Simulation summary

Task: estimate the MACE-MPA-0 (machine-learned potential) result for B2 CuZn ((111) in-plane biaxial strain of -2%).
Answer: lowest q = 0 optical phonon frequency ν_opt (minus sign if imaginary) 184.5 cm⁻¹

Task: estimate the PBE result for GeSnO₄ (P4̄m2, tetragonal) (same cell size and shape as HfSnO₄) (remark: doubtful).
Answer: lowest q = 0 optical phonon frequency ν_opt (minus sign if imaginary) -58.77 cm⁻¹

Task: estimate the r²SCAN+rVV10, from the optical spectrum result for Cs₂Cl₃ (P4₂/mnm, tetragonal).
Answer: intraband plasma energy ħω_p 1.78 eV

Task: estimate the PET-MAD-S 1.6 (machine-learned potential) result for TaSnS2 (P63/mmc).
Answer: formation enthalpy -0.97 eV per atom

Q: What does PBEsol+DMFT at 600 K, paramagnetic give for FeO(OH) (P31m, trigonal) (double counting: following, kelvin: 600)?
A: The E_g (DMFT, paramagnetic) is 4.1 eV, the largest long-lived local moment of the paramagnet along a single axis from dynamical mean-field theory is 4.7 μB and the maximum DMFT instantaneous local moment √⟨m_z²⟩ is 4.75 μB.

Q: What does LDA give for CrB-type CaSi (Cmcm, orthorhombic)?
A: The density of states within about 0.2 eV of the Fermi energy is 0.465 states/eV per atom.

Q: What does PBE give for rock-salt SrS (Fm-3m) (at 4 GPa)?
A: The average volume per atom is 26.0 Å3/atom.
As measured, SrS (Fm-3m) at ambient pressure has a volume of 27.26 Å³/atom (diffraction).

Task: estimate the r²SCAN+rVV10 result for Ra3Nb2O8 (R-3m).
Answer: total magnetic moment per atom 0.00 Bohr magnetons per atom

Q: What does VASP (PBE+U) give for the C impurity in 1000-nm-thick Ga₂₁In₁₅N₃₆ with a doping concentration of 3 × 10¹⁶ cm⁻³?
A: The defect level above the VBM is 0.6839 eV, the open-circuit potential is 1.46 V and the η is 21.2 %.

Q: What does r²SCAN give for dolomite CaMgC₂O₆ (under 4 GPa pressure)?
A: The computed minimum direct energy gap is 6.170 eV.

Q: What does r²SCAN give for PbPa₂ZrO₈ (I4̄, tetragonal)?
A: The formation enthalpy is -3.35 eV per atom.

Task: estimate the PBEsol result for Zn₂STe (P3m1, trigonal) ((0001) in-plane biaxial strain of -2%).
Answer: elastic stiffness coefficient c44 20.58 GPa, elastic strain energy 8.372 meV per atom, mean biaxial stress (tension positive) -2.559 GPa, Poisson's ratio (Voigt–Reuss–Hill average) 0.324, v_L (polycrystal) 4.444 km/s and speed of sound (shear waves, polycrystal) 2.268 km/s